a-Si–Ca–O (27.3 at.% Si, 9.1 at.% Ca and 63.6 at.% O); r2SCAN+rVV10 (remark: a learned potential made the glass); harmonic cV at 100 K: 0.278 J/g·K; harmonic cV at 150 K: 0.429 J/g·K; harmonic cV at 200 K: 0.551 J/g·K; harmonic cV at 250 K: 0.651 J/g·K; harmonic cV at 300 K: 0.733 J/g·K; harmonic cV at 400 K: 0.855 J/g·K
La2Pd3Ga4Ge [P-4m2, No. 115]; r2SCAN; number of 4p electrons per germanium atom in filled states: 2.7; DOS-weighted average of E − EF over occupied Ge 4p states: -3.59 eV
KInTe2 [I4/mcm, No. 140]; HSE06; static dielectric constant: 11
beta-cesium chloride; r2SCAN; atomic volume: 43 Å³ per atom; vs measured: volume 43.24 Å³/atom (diffraction)